| Crystal | Symmetry | expt. | Method | Remark | Result |
|---|---|---|---|---|---|
| EuLiPSe4 | Ama2, No. 40 | - | r²SCAN+rVV10 | - | largest site-resolved magnetic moment 6.83 Bohr magnetons; saturation magnetization 0.00 T; FM stabilisation energy against the most favourable competing order -3 meV per magnetic atom |
| NiCl3 | R-3c | - | PBE | - | largest site-resolved magnetic moment 0.71 Bohr magnetons; saturation magnetization 0.14 T; abs(P(E_F)) 69 %; FM stabilisation energy against the most favourable competing order 0.3 meV per magnetic atom |
| CuZrF6 (copper(II) hexafluorozirconate) | I4/mmm, No. 139 | - | r2SCAN | - | largest site-resolved magnetic moment 0.82 Bohr magnetons; saturation magnetization 0.09 T; FM stabilisation energy against the most favourable competing order 0.0 meV per magnetic atom |
| double perovskite RuLuSr2O6 | - | ordered moment 2.1 μB (powder, for Ru, neutron diffraction) | PBE | - | largest site-resolved magnetic moment 1.47 Bohr magnetons; saturation magnetization 0.00 T; FM stabilisation energy against the most favourable competing order -62 meV per magnetic atom |
| Ba5Ni5Bi | P-6m2 | - | r2SCAN | - | largest site-resolved magnetic moment 0.48 Bohr magnetons; saturation magnetization 0.06 T; abs(P(E_F)) 13 %; FM stabilisation energy against the most favourable competing order 0.0 meV per magnetic atom |
| Ti4Ag8LiCl24 | C2/m, No. 12 | - | r²SCAN+U+rVV10 | the magnetic order is undecided | largest site-resolved magnetic moment 0.83 Bohr magnetons; saturation magnetization 0.01 T; FM stabilisation energy against the most favourable competing order 0.0 meV per magnetic atom |
| NaAcRe2O6 | Pmn21 | - | r2SCAN | - | largest site-resolved magnetic moment 1.16 Bohr magnetons; saturation magnetization 0.00 T; FM stabilisation energy against the most favourable competing order -412 meV per magnetic atom |
| PdFeKF6 | P4mm, No. 99 | - | HSE06 | - | largest site-resolved magnetic moment 3.98 Bohr magnetons; saturation magnetization 0.00 T |
| Pd2MnZr | Fm-3m, No. 225 | - | r2SCAN | - | largest site-resolved magnetic moment 4.28 Bohr magnetons; saturation magnetization 0.80 T; abs(P(E_F)) 5 %; FM stabilisation energy against the most favourable competing order 6 meV per magnetic atom |
| Au3FeF6 | P-31m, No. 162 | - | r²SCAN+U | - | largest site-resolved magnetic moment 4.04 Bohr magnetons; saturation magnetization 0.00 T; FM stabilisation energy against the most favourable competing order -19 meV per magnetic atom |
| CoAg2Br4 | I-42m, No. 121 | - | r²SCAN+U+rVV10 | - | largest site-resolved magnetic moment 2.60 Bohr magnetons; saturation magnetization 0.00 T; FM stabilisation energy against the most favourable competing order -1 meV per magnetic atom |
| SrCoO2 | I-42d | - | r²SCAN+U | - | largest site-resolved magnetic moment 2.47 Bohr magnetons; saturation magnetization 0.00 T; FM stabilisation energy against the most favourable competing order -12.2 meV per magnetic atom |
| NbK2I4F2 | I4/mmm, No. 139 | - | r2SCAN | - | largest site-resolved magnetic moment 0.39 Bohr magnetons; saturation magnetization 0.00 T; FM stabilisation energy against the most favourable competing order -5 meV per magnetic atom |
| In2Cr6Se5S7 | Imm2 | - | r2SCAN | - | largest site-resolved magnetic moment 2.80 Bohr magnetons; saturation magnetization 0.49 T; FM stabilisation energy against the most favourable competing order 9 meV per magnetic atom |
| Mo2Gd2C3 | C2/m, No. 12 | - | r2SCAN | - | largest site-resolved magnetic moment 6.96 Bohr magnetons; saturation magnetization 0.00 T; abs(P(E_F)) 0.0 %; FM stabilisation energy against the most favourable competing order -4 meV per magnetic atom |
| Mn2BF7 | C2, No. 5 | - | r²SCAN+U+rVV10 | - | largest site-resolved magnetic moment 4.11 Bohr magnetons; saturation magnetization 0.00 T; FM stabilisation energy against the most favourable competing order -18 meV per magnetic atom |